## NaMoTl2F6 (Fm-3m), +2% biaxial strain in the (111) plane
DFT-HSE06 results
volume: 16.9 Å³ per atom
observed: unstrained NaMoTl2F6 (Fm-3m): volume = 16.17 Å³/atom (diffraction)

## Sc3Fe2Sn4 (C2/m)
DFT-r2SCAN results
states at the Fermi level: 0.45 per eV per atom

## Sr2OTe (P4/nmm), at 600 kelvin
r²SCAN+rVV10 results
lattice thermal conductivity: 2.2 W/(m K)
isotopically pure lattice thermal conductivity: 2.2 W/(m K)
lattice thermal conductivity in 100 nm grains: 1.9 W/(m K)
lattice thermal diffusivity: 1.4 mm²/s
isochoric heat capacity: 1.52 MJ/(m³ K)
heat capacity weighted anharmonic linewidth percent of frequency: 4.8

## Nb4WMo5 (P4/mmm)
DFT-r2SCAN results
states at the Fermi level: 0.55 per eV per atom

## SrZn2AlSn (I4mm)
DFT-r2SCAN results
reflectance (450 nm): 54 %
reflectance (550 nm): 57 %
reflectance (633 nm): 52 %
reflectance (650 nm): 50 %

## Pu2Ni4GaSi3 (P-4m2)
DFT-r2SCAN results
states at the Fermi level: 0.91 per eV per atom

## Ca4AlN (Cmcm)
r²SCAN+rVV10 results
quadrupole coupling size (N): 0.735 MHz
highest NQR line (N): 0.654 MHz

## C5H7O2Tl (Iba2)
r²SCAN+rVV10 results
calculated least direct gap with spin-orbit coupling: 3.11 eV

## C4H2KN5O6 (P21/c)
r²SCAN+rVV10 results
electron density of states mass: 8.5 m_e
effective density of conduction states at 300 K: 6.2e+20 per cm³
distance to the next conduction band: 0.00 eV
hole mass: 23 m_e
hole density of states mass: 15 m_e
effective density of valence states at 300 K: 1.4e+21 per cm³

## beta-CdC2O4
DFT-r2SCAN results
calculated band gap: 3.83 eV

## Ce2AuP2O (P-1), at 300 kelvin
DFT-r2SCAN results
median free path (heat carriers): 49 nm
median speed (heat carriers): 2.0 km/s
median lifetime (heat carriers): 20 ps

## Tl3CdBi (P21/m)
DFT-HSE06 results
density of states within about 0.4 eV of the Fermi level: 0.403 states/eV per atom

## Hf2TiN (Immm)
DFT-r2SCAN results
mean interband ε2 from 800 to 2500 nm: 24

## CsLiTl2Cl8 (R32)
r²SCAN+rVV10 shifted to the HSE06 gap results
onset of direct absorption at 1 per μm: 3.61 eV
calculated onset above band gap: 0.11 eV
onset of direct absorption at 10 per μm: 3.87 eV
direct absorption at 589 nm: 0.00 per μm
efficiency of an ideal solar cell 0.5 μm thick by direct absorption: 0.9 %

## RbLi6TaO6 (R-3m)
r²SCAN shifted to the HSE06 gap results
onset of direct absorption at 1 per μm: 6.51 eV
calculated onset above band gap: 0.38 eV
onset of direct absorption at 10 per μm: 6.64 eV
direct absorption at 589 nm: 0.00 per μm
efficiency of an ideal solar cell 0.5 μm thick by direct absorption: 0.0 %

## CrPd12Pt3 (P4/mmm)
DFT-r2SCAN results
site moments (Cr): -3.26 μB

## PdNi4AlP (P4/mmm), point defect Pt_Pd, 1-in-4 replacement
r²SCAN+SOC results
density of states within about 0.4 eV of the Fermi level: 0.285 states/eV per atom

## Mo2CrSi (Ama2)
DFT-r2SCAN results
Neel temperature: 292 K
mean field temperature: 422 K
magnon bandwidth: 398 meV
fastest magnon speed: 77 km/s
slowest magnon speed: 40 km/s

## Sr2Pd4AgGa3 (P-4m2)
DFT-r2SCAN results
field gradient Vzz (Sr): 1.28 ×10²¹ V/m²
field gradient's asymmetry (Sr): 0.94
quadrupole coupling size (Sr): 9.47 MHz
highest NQR line (Sr): 1.46 MHz
field gradient Vzz (Ag): 3.64 ×10²¹ V/m²
field gradient's asymmetry (Ag): 0.00

## C20H16N4O16Yb2 (P-1)
r²SCAN+rVV10 shifted to the HSE06 gap results
refractive index at long wavelengths: 1.70
electronic permittivity: 2.88
refractive index at 589 nm: 1.73
birefringence at long wavelengths: 0.311
birefringence at 589 nm: 0.343
Abbe number: 29

## Sr3MoO6(0 0 1) slab (P21/c), O termination above 2 Sr, from the bulk band edges
DFT-r2SCAN results
surface electron affinity: 2.00 eV

## CoPdSi2 (P4mm)
MACE-MPA-0 (machine-learned potential) results
formation energy: -0.40 eV per atom

## Sr2ZnO3 (Pnma), substitutional vanadium impurity at the Zn site
r²SCAN with HSE06 band edges results
zero phonon line (electron capture at charge +3): 2.53 eV
relaxation energy (electron capture at charge +3): 1.12 eV
mean phonon energy (electron capture at charge +3): 79 meV
lower bound on the Huang Rhys factor (electron capture at charge +3): 14.2

## YMgNi4Sn2 (R-3m)
DFT-r2SCAN results
field gradient Vzz (Y): -3.97 ×10²¹ V/m²
field gradient's asymmetry (Y): 0.00
field gradient Vzz (Mg): -0.38 ×10²¹ V/m²
field gradient's asymmetry (Mg): 0.00
quadrupole coupling size (Mg): 1.82 MHz
highest NQR line (Mg): 0.546 MHz

## VMo6 (R-3m), neutral Mo vacancy (next to 5 Mo and 3 V), 28-atom cell
DFT-r2SCAN results
mean outward shift of the defect site's first shell of neighbours: -0.021 Å
largest shift of a host atom: 0.033 Å

## orthorhombic TiNiSi, under uniaxial strain of +1% in the [100] direction
DFT-PBEsol results
volume: 12.9 Å³ per atom
observed: unstrained TiNiSi (Pnma): volume = 13.19 Å³/atom (diffraction)

## Ca7Sn3N2 (Cmmm)
DFT-r2SCAN results
volume: 24.0 Å³ per atom

## RuZnGe4 (I4/mcm)
DFT-r2SCAN results
field gradient Vzz (Zn): -8.41 ×10²¹ V/m²
field gradient's asymmetry (Zn): 0.00
quadrupole coupling size (Zn): 24.8 MHz
highest NQR line (Zn): 7.44 MHz
field gradient Vzz (Ge): 4.84 ×10²¹ V/m²
field gradient's asymmetry (Ge): 0.67

## Ba2Ga2SiO7 (P21)
DFT-r2SCAN results
gap slope with pressure: 39.6 meV/GPa
calculated gap slope with log volume: -3.77 eV
calculated least direct gap slope with log volume: -3.26 eV
hydrostatic bulk modulus: 95.0 GPa

## C12H12Na2O14Rb2 (P-1)
r²SCAN+rVV10 results
electron mass (at 11° from c): 7.8 m_e
electron mass (at 11° from the normal to the ac plane): 20 m_e
electron mass (at 10° from the normal to the bc plane): 33 m_e

## Ir(001) on Cu2O(111) (cuprite structure)
r²SCAN+rVV10 with HSE06 band edges results
electron barrier: 1.19 eV

## CsK2Cd2Cl7 (I4/mmm)
r²SCAN+rVV10 results
electron mass (in the ab plane): 0.37 m_e
electron mass (along c): 1.7 m_e